Within a search for surface states (r2SCAN), BaAuO₂ (No. 12) is found to have a calculated surface Eg with a semi-local functional of 1.46 eV. SrTaSO₇ (No. 12) was studied in r2SCAN, where its crystal density equals 5.35 g/cm³, its formation energy with respect to competing phases equals 154 meV per atom and its cohesive energy equals 5.64 eV/atom. NaTl₂MnCl₆ (No. 87) was studied in r2SCAN+U+rVV10, where its Mn spin moment magnitude (with SOC) equals 3.74 μB and its total spin moment (SOC included) equals 4.00 μB per formula unit. Experiment gives unstrained SiO2 (P42/mnm) a highest zone-centre phonon of 966.2 cm⁻¹ (Raman). SiO₂ (silica) (No. 122) (+3% axial strain along [110] at fixed cross-section) was studied in r2SCAN (remark: without LO-TO splitting), where its top zone-centre optical mode equals 1141 1/cm.